Computed values

Compound, Symmetry, System, Theory, Volume [Å3/atom], experiment
aluminium tantalate, #12, -, r2SCAN meta-GGA, 11.8, volume = 11.73 Å³/atom (diffraction)
YMnGa2, #63, -, r2SCAN meta-GGA, 18.8, -
AgVS2, #194, -, r2SCAN meta-GGA, 17.5, -
Li2MnBr4, Cmmm, -, SevenNet-l3i5 (machine-learned potential), 24.5, -
Te2S4, #12, -, r²SCAN+rVV10, 27.6, -
RbKZrBr6, #163, -, r²SCAN+rVV10, 38.1, -
Sc2AgAl2, C2/m, -, r2SCAN meta-GGA, 19.7, -
Ca4Cu3Ag3Ga2, #166, periodic 2/2 multilayer, r2SCAN meta-GGA, 19.8, -
Sc4AlGe7, #119, -, r2SCAN meta-GGA, 18.3, -
Sn12TeS23, #146, -, HSE06+D3, 22.3, -
ZrTiSn, #62, -, r2SCAN meta-GGA, 21.1, -
Sr2MgBr6, P21/c, -, r²SCAN+rVV10, 29.4, -